YGaI in P$\bar{3}$m1, No. 164 | GGA-PBEsol | ω$_{log}$: 13.7 meV | λ × mean-squared phonon energy: 55 meV²
Ca2NiMnO6 in R3 | r2SCAN+U | ΔE$_f$: -2.1 eV atom⁻¹
GaAlAs$_2$ in R$\bar{3}$m, No. 166 | GGA-PBEsol | elastic constant C$_{13}$: 74.13 GPa | elastic constant C$_{33}$: 102.0 GPa | elastic constant C$_{44}$: 38.66 GPa | Poisson's ratio (Hill): 0.387 | polycrystalline longitudinal elastic wave velocity v$_l$: 4.481 km/s | polycrystalline shear wave velocity: 1.925 km/s
NaClO3 in P213 | r²SCAN | volume: 14 Å³ per atom [experimental value: volume 14.12 Å³/atom (diffraction)]
CaCN$_2$ in R$\bar{3}$m, No. 166, uniaxial [0001] strain of +4.5%, laterally clamped | GGA-PBEsol | strain energy: 18.51 meV atom⁻¹ | uniaxial stress (tension positive): 9.261 GPa
TaMoAs$_2$I$_2$ in Cm, No. 8, two-dimensional crystal, 1L nanosheet | PBE+D3(BJ) | cleavage energy: 0.9 J/m2
Al, (001) biaxial strain, ε = -1.5% | EAM (force field) | volume: 16 Å³ per atom [experimental value: unstrained Al (Fm-3m): volume 16.60 Å³/atom (diffraction)]
GaAl$_2$N$_3$ in Cmc2$_1$, No. 36 | a calculation of effective masses (r2SCAN on HSE06's structure, without spin-orbit coupling) | effective hole mass m$_h$* along the direction of smallest mass: 0.51 m_0 | largest principal effective mass of holes: 2.99 m_0 | VB1–VB2 splitting at the VBM: 0.10 eV | minimum energy separation to the next conduction band for states near the CBM: 1.64 eV | minimum energy spacing between the highest and second-highest valence bands near the band edge: 0.03 eV
CaNiIn$_4$ in Cmcm, No. 63 | r²SCAN | mean absorption cross section per unit volume of a small sphere in water at wavelengths from 700 to 1350 nm: 3.9 μm² per μm³ | mean absorption cross section per unit volume of a small sphere in water at wavelengths from 400 to 700 nm: 14.2 μm² per μm³
Ca$_2$NiRhH$_6$ in Fm$\bar{3}$m, No. 225 | r²SCAN | electrical resistivity due to phonon scattering at 300 K in the direction of highest conductivity, calculated with r²SCAN: 3.18 μΩ·cm | resistivity anisotropy ρ$_{max}$/ρ$_{min}$ (r2SCAN): 1 | Ziman resistivity ρ$_e$-ph at T = 77 K (r²SCAN): 0.23 μΩ·cm | temperature coefficient of resistivity (TCR) due to electron-phonon scattering at 300 K: 0.716 % per K | electron transport lifetime τ$_{tr}$ at 300 K (Drude model, r2SCAN): 58.2 fs | r2SCAN plasma frequency: 5.14 eV
CsAgCl2 in Cmcm | r²SCAN | computed lowest direct bandgap: 3.24 eV
KI$_3$Br$_3$ in P1, No. 1 | r2SCAN+rVV10 | volume: 38 Å³ per atom
CsPF6 in R-3 | r²SCAN | occupied Cs p-band center: -3.44 eV | energy separation between the top of the Cs p band and the bottom of the next higher band: 0.00 eV
BGaAl$_2$N$_4$ in I$\bar{4}$, No. 82 | PET-OMat-S (machine-learned potential) | volume: 10 Å³ per atom
La$_3$ScBr$_3$ in Pm$\bar{3}$m, No. 221 | PET-OMat-S (machine-learned potential) | lowest q = 0 optical phonon frequency ν$_{opt}$ (minus sign if imaginary): 18.62 cm⁻¹
Pb$_2$IBr$_2$Cl in Pmc2$_1$, No. 26 | optB88-vdW | net magnetization: 0.0 μ_B/atom